Calculated properties

Within r2SCAN+rVV10, orthorhombic OsRuTe4 in P21212 is found to have a volume per atom of 23 Å³/atom.
orthorhombic Zn3CuCa2 in Fmmm was studied in r2SCAN, where its volume per atom equals 21 Å³/atom.
cubic RuTl2NaCl6 in Fm-3m was studied in r2SCAN+rVV10, where its volume per atom equals 25 Å³/atom.
Within r2SCAN+rVV10, CeHBrCl in P63mc is found to have a volume per atom of 23 Å³/atom.
orthorhombic ZrCu2Cs2Se4 in C222 was studied in r2SCAN+rVV10, where its volume per atom equals 28 Å³/atom.
Within r2SCAN, monoclinic GaY5S5 in C2/m is found to have a volume per atom of 24 Å³/atom.
Within SCAN+rVV10, trigonal Zn2MgO3 in P3m1 is found to have a volume per atom of 12 Å³/atom.
Within r2SCAN+U, trigonal barium nickel tantalate (Ba3NiTa2O9) in P-3m1 is found to have a volume per atom of 14 Å³/atom. Measurements on it find a volume of 13.53 Å³/atom (diffraction).
Within r2SCAN, La4MgNi2 in Cc is found to have a volume per atom of 28 Å³/atom.
tetragonal GaInPt2Ba in P4/nmm was studied in r2SCAN, where its volume per atom equals 22 Å³/atom.
monoclinic GaLaTeSe in Pm (4 + 4 superlattice) was studied in MACE-MPA-0 (machine-learned potential), where its volume per atom equals 28 Å³/atom.
tetragonal Al2Ir2NiTi2Mg in P-4m2 was studied in r2SCAN, where its volume per atom equals 14 Å³/atom.